Computed values

formula, symmetry, case, method, remark, result, experiment
tetragonal Pd9V2Y, P4/mmm, "Au_{Pd} defect (site 2 of 4), substitution level 1/18", r2SCAN, doubtful, energy of substitution 0.02 eV, -
monoclinic CeCa2RbCl8, P2/m, -, r2SCAN+U, -, formation energy relative to the convex hull 68 meV atom⁻¹; density 2.58 g/cm³, -
film of Pb(001) on HfO2(001) (baddeleyite structure), -, -, r2SCAN+rVV10 with HSE06 band edges, -, n-type barrier height 1.47 eV, -
CePd2Zn3, P6/mmm, -, r2SCAN, -, site-resolved magnetic moment (Ce) 1.01 Bohr magnetons; site-resolved magnetic moment (Pd) 0.03 Bohr magnetons, -
orthorhombic Eu2SmLiO4, Pnma, -, r2SCAN, -, atomic volume 14.2 Å³ per atom, -
cubic Ru2NbTi, Fm-3m, -, r2SCAN, -, atomic volume 15.1 Å³ per atom, -
monoclinic zirconium dioxide, -, Ca_{Zr}-Ti_{Zr} pair, HSE06, -, metastable (-2/-1) CTL above the VBM 1.05 eV; metastable (-2/-1) CTL below the CBM 4.16 eV, -
C40 TaSi2, P6422, -, r2SCAN+D3, -, formation energy per atom -0.52 eV/atom, formation enthalpy = -119.2 kJ/mol (hexagonal)
orthorhombic PdAg2Se2, Cmc2_1, -, PET-OMat-S (machine-learned potential), -, atomic volume 21.4 Å³ per atom, -
monoclinic manganese carbonate, P2/c, -, r2SCAN+U, -, "rate of change of the band gap with pressure -35.1 meV/GPa; calculated band-gap deformation potential dE_g/d ln V 3.70 eV; calculated dE_g^dir/d ln V 2.70 eV; normalized volume derivative of the magnetic moment, (V/M)(dM/dV) 0.07; hydrostatic bulk modulus 105 GPa", MnCO3 (R-3c): bulk modulus = 108 GPa (compression equation of state)
monoclinic Ni8Sc3Mg, Cm, "Cu_{Ni} defect (site 1 of 4), substitution level 1/24", r2SCAN, -, density of states within about 0.4 eV of the Fermi energy 0.776 states/eV per atom, -
tetragonal CdZnTe2(112) [zincblende (110)] covered by cubic CdSe(110), -, -, r2SCAN+rVV10, not checked against measurements, hole barrier from CdSe into CdZnTe2 -0.82 eV; electron barrier from CdZnTe2 into CdSe -1.02 eV, -
orthorhombic MgXe2F16As2, Pbam, -, r2SCAN+rVV10, -, average phonon frequency of the Mg atoms 324 cm⁻¹; average phonon frequency of the As atoms 348 cm⁻¹; average phonon frequency of the Xe atoms 111 cm⁻¹; average phonon frequency of the F atoms 331 cm⁻¹, -
Yb2IrIn8, P4/mmm, -, r2SCAN, -, F_vib(50 K) 17 meV atom⁻¹; F_vib(100 K) 10 meV atom⁻¹; F_vib(200 K) -19 meV atom⁻¹; F_vib(298 K) -61 meV atom⁻¹; F_vib(600 K) -232 meV atom⁻¹; F_vib(1000 K) -518 meV atom⁻¹, -
orthorhombic silver dicyanamide, Pnma, "biaxial ε_∥ = +1.2%, (100) plane", PBEsol, -, total energy per atom referenced to zero strain -0.068 meV atom⁻¹; mean in-plane normal stress in the tension-positive convention 0.136 GPa, -
monoclinic ordered K0.5Rb0.5TlO, Cm, -, PBEsol, -, hole effective mass m_h* harmonically averaged over directions 1.671 m0; arithmetic mean of the Voigt and Reuss shear moduli 12.69 GPa; Hill-averaged Young's modulus 32.09 GPa; polycrystalline Poisson's ratio ν (Hill average) 0.264; longitudinal acoustic velocity (polycrystalline average) 2.471 km s⁻¹, -